{"compound": "RbLaZnS3", "space_group": "Cmcm", "method": "r2SCAN+rVV10", "formation energy from the elements [eV/atom]": -1.76}
{"compound": "hexagonal PdIn", "space_group": "No. 194", "method": "optB88-vdW", "formation energy from the elements [eV/atom]": -0.43, "observed": "PdIn (Pm-3m): formation enthalpy = -122.8 kJ/mol (powder, 320 K, liquid-tin solution calorimetry)"}
{"compound": "Ag3ZnGa12", "space_group": "P4/mmm", "method": "r2SCAN meta-GGA", "formation energy from the elements [eV/atom]": 0.14}
{"compound": "monoclinic Sn2Ge2SSe3", "space_group": "No. 6", "method": "r2SCAN meta-GGA", "remark": "doubtful: it includes the strain energy of another functional's geometry", "formation energy from the elements [eV/atom]": -0.33}
{"compound": "tetragonal Bi2SmO4Cl", "space_group": "No. 123", "method": "r2SCAN meta-GGA", "formation energy from the elements [eV/atom]": -2.20}
{"compound": "tetragonal CrCuSr2O3S", "space_group": "No. 129", "method": "r2SCAN meta-GGA", "formation energy from the elements [eV/atom]": -2.29}
{"compound": "double perovskite FeMn2SbO6", "method": "r2SCAN+U", "formation energy from the elements [eV/atom]": -1.83}
{"compound": "hexagonal Hf5Y", "space_group": "No. 189", "method": "r2SCAN meta-GGA", "formation energy from the elements [eV/atom]": 0.07}
{"compound": "Ti5Ir", "space_group": "Cmmm", "method": "r2SCAN+D4", "formation energy from the elements [eV/atom]": -0.35}
{"compound": "LiBaF3", "space_group": "Pm-3m", "method": "r2SCAN+D3", "formation energy from the elements [eV/atom]": -3.84}
{"compound": "hexagonal ZnPt2Ce", "space_group": "No. 194", "method": "r2SCAN meta-GGA", "formation energy from the elements [eV/atom]": -0.97}
{"compound": "RaMgBiH", "space_group": "P3m1", "method": "r2SCAN+rVV10", "formation energy from the elements [eV/atom]": -0.76}